{"compound": "Ga3BP4", "space_group": "P-43m", "method": "r2SCAN+D3(BJ)", "energy of formation [eV per atom]": -0.4}
{"compound": "Pd3In7", "space_group": "Im-3m", "method": "r²SCAN", "energy of formation [eV per atom]": -0.5, "measured": "formation enthalpy = -430 kJ/mol (at 300 K, by direct drop calorimetry)"}